Calculations on orthorhombic SrLa$_2$Pd in Cmcm, No. 63 with DFT-r2SCAN yield a minimum La–Pd interatomic distance of 2.97 angstrom and a minimum Sr–Pd interatomic distance of 3.32 angstrom.
With r²SCAN+SOC, we obtain for the (110) tetragonal Nb$_8$W surface in I4/mmm, No. 139 (film thickness 20.8 Å) a calculated VBM–CBM gap of 0.00 eV.
Calculations on trigonal KBaUBr$_6$ in P$\bar{3}$1c, No. 163 with DFT-HSE06 yield a largest sphere-integrated U moment magnitude of 2.79 μ_B.
Calculations on half-Heusler TiPdSn with DFT-r2SCAN yield a V/N of 19.6 Å3/atom.
Calculations on monoclinic Pb$_2$PdBr$_6$ in P2$_1$/c, No. 14 with r²SCAN+rVV10 yield a shear modulus of 11.0 GPa, a modulus of elasticity in tension of 29.1 GPa, a ν of 0.33, a ρ$_{calc}$ of 6.35 g cm⁻³, a modulus of hydrostatic compression of 27.4 GPa and a universal anisotropy of 1.6.
With r²SCAN+rVV10, we obtain for trigonal CdThI$_6$ in P$\bar{3}$1m, No. 162 a hull distance of 40 meV per atom, a cohesive energy of the solid of 3.15 eV atom⁻¹, a ρ$_{calc}$ of 5.37 g cm⁻³ and a spin-orbit-corrected formation energy per atom of -1.089 eV atom⁻¹.
Calculations on tetragonal SrAgSi$_3$ in I4mm, No. 107 with DFT-r2SCAN yield a Sr 4d partial density of states at the Fermi level per eV per Sr atom of 0.13, an Ag 4d partial density of states at the Fermi level per eV per Ag atom of 0.047 and a Si 3p partial density of states at the Fermi level per eV per Si atom of 0.23.
Calculations on orthorhombic CaNi$_5$Sn in Pnma, No. 62 with DFT-r2SCAN yield a principal component of the electric field gradient at the calcium site of 1.31 ×10²¹ V/m², an EFG asymmetry (Ca) of 0.32, an abs(C$_Q$) for Ca of 1.29 MHz, a highest zero-field quadrupole resonance frequency of the Ca nuclei of 0.273 MHz, a principal component of the electric field gradient at the tin site of -6.81 ×10²¹ V/m² and an EFG asymmetry (Sn) of 0.80.
With HSE06 with spin–orbit coupling, we obtain for tetragonal SnGeSi$_2$ in I$\bar{4}$2d, No. 122 an intrinsic Seebeck coefficient along the a axis at 600 K of -188 μV/K, an intrinsic Seebeck coefficient along the a axis at 900 K of -131 μV/K, an undoped c-axis Seebeck coefficient at 600 K of 147 μV/K and an undoped c-axis Seebeck coefficient at 900 K of 44 μV/K.
With DFT-r2SCAN, we obtain for Ti6GaAs2 in P-62m a L* of 74, an a* coordinate in CIELAB color space of 14, a b* (CIELAB color) of -1 and a C* of 14.
With r²SCAN with spin–orbit coupling, we obtain for conduction electrons in monoclinic SbPO$_4$ in P2$_1$/m, No. 11 a S (900 K, doping 1e+18 cm⁻³) of -809 μV/K, a S (900 K, doping 1e+19 cm⁻³) of -610 μV/K, a S (900 K, doping 1e+20 cm⁻³) of -412 μV/K and a S (900 K, doping 1e+21 cm⁻³) of -217 μV/K.
Calculations on migration of the Zr interstitial in wurtzite ZnO (q=+4) with RPA+ on HSE06's orbitals (remark: In r2SCAN another form that isn't compact lies up to 0.4 eV below the one that the barrier counts from; this method missed its lab check) yield an E$_m$ in the (0 0 1) plane of 1.47 eV.
With r²SCAN+D3(BJ)-ATM, we obtain for tetragonal CaMgZn$_2$Al in I$\bar{4}$m2, No. 119 (+1.5% biaxial strain in (001), no Poisson relaxation) a mean density of states in a window of roughly ±0.2 eV centred on E$_F$ of 0.461 states/eV per atom, a strain energy per atom of 3.473 meV per atom and an average in-plane normal stress (+ tensile, − compressive) of 1.742 GPa.
Calculations on tetragonal Ba$_5$Ag$_2$Zn in I4/mcm, No. 140 with DFT-r2SCAN yield an elastic tensor component C$_{11}$ of 25.9 GPa, an elastic tensor component C$_{12}$ of 13.4 GPa, an elastic tensor component C$_{13}$ of 13.3 GPa, an elastic tensor component C$_{33}$ of 23.0 GPa, an elastic tensor component C$_{44}$ of 6.0 GPa and an elastic tensor component C$_{66}$ of 7.9 GPa.
With DFT-r2SCAN, we obtain for Gd2In in P63/mmc a lowest ω$_{opt}$(Γ) (< 0 if imaginary) of -28.62 cm-1.
Calculations on monoclinic Ba$_2$Tb$_2$Co$_4$O$_{11}$ in P2, No. 3 with r²SCAN+U yield a bulk modulus K of 153 GPa.
Calculations on rhombohedral K$_2$Hf(OH)$_6$ in R$\bar{3}$, No. 148 with r²SCAN+rVV10 yield a ΔE(VB1–VB2) of 0.00 eV.
Calculations on the (101) tetragonal LaTiN$_2$ surface in P4/nmm, No. 129 with DFT-r2SCAN yield a workfunction of 2.60 eV.
With DFT-r2SCAN, we obtain for tetragonal HfMoAg in P4/nmm, No. 129 an abs(C$_Q$) for Mo of 0.445 MHz, a highest zero-field quadrupole resonance frequency of the Mo nuclei of 0.133 MHz, a principal component of the electric field gradient at the silver site of -3.86 ×10²¹ V/m² and an EFG asymmetry (Ag) of 0.00.
Calculations on CeYb3S6 in P21/m with r²SCAN+rVV10 yield a calculated band-gap energy (incl. SOC) of 0.00 eV.
Calculations on a Sb$_2$Te$_3$/WSSe heterobilayer with r²SCAN+rVV10 with HSE06 band edges (remark: this method failed a lab check: barrier for holes) yield a valence-band edge of WSSe above that of Sb$_2$Te$_3$ of -0.072 eV.
With DFT-HSE06, we obtain for monoclinic ScOF in P2$_1$/c, No. 14 a high-frequency dielectric constant of 3.10, a real part of the refractive index of 1.76, a Δn of 0.108, an optical reflectivity at photon energies below E$_g$ of 0.076 and an α$_e$ of 3.62 Å³ per formula unit.
With DFT-PBEsol, we obtain for TiAu2 in P6/mmm a V/N of 16.5 Å3/atom. Experiment gives TiAu2 (I4/mmm) a volume of 16.74 Å³/atom (diffraction).
With DFT-r2SCAN, we obtain for monoclinic Ca$_2$Mg$_4$Zn$_3$ in C2/m, No. 12 a Bader volume averaged over Ca sites of 16.9 Å^3, a Bader volume averaged over Mg sites of 12.7 Å^3 and a Bader volume averaged over Zn sites of 33.4 Å^3.
With DFT-r2SCAN, we obtain for SmRh3 in P63/mmc a bare plasma frequency ω$_{pl}$ of 3.71 eV, a Fermi velocity v$_F$ (rms) of 3.42 ×10⁵ m/s, a resistivity–mean free path product (ρλ) of 13.2 ×10⁻¹⁶ Ω m², a ħω_p,min of 3.27 eV, a maximum plasma frequency of 3.92 eV and a ρλ product along the best axis of 12.1 ×10⁻¹⁶ Ω m².
Calculations on orthorhombic Rh$_2$Ge in Pnma, No. 62 with DFT-r2SCAN yield a real part of the relative permittivity at 633 nm of -3.8 and an imaginary part of the relative permittivity at 633 nm of 24.
With r²SCAN+rVV10, we obtain for hexagonal Sr(0001) deposited on monoclinic CuAl(001) a work per unit area to separate the interface into two free surfaces of 2.17 J/m^2, a shortest film–substrate distance of 2.93 angstrom and a work function difference (Sr minus CuAl) of -1.51 eV.
Calculations on Ni3Zn2Al in P4/mmm with DFT-r2SCAN yield a density of states at the Fermi level of 0.46 per eV per atom.
With DFT-r2SCAN, we obtain for ScZr5Ga3 in P63/mcm a formation energy per atom of -0.49 eV atom⁻¹.
Calculations on double perovskite Ba$_2$ZnMoO$_6$ (at T = 600 K) with DFT-r2SCAN yield an ω at 50% κ$_{ph}$ accumulation (100 nm grains) of 85 cm-1 and an ω at 90% κ$_{ph}$ accumulation (100 nm grains) of 375 cm-1.
Calculations on Ca2Au3Si in Pmm2 with DFT-r2SCAN yield a formation energy per atom of -0.73 eV atom⁻¹.
With DFT-r2SCAN, we obtain for hexagonal NbMoN$_2$ in P6$_3$/mmc, No. 194 a formation energy per atom of -0.93 eV atom⁻¹.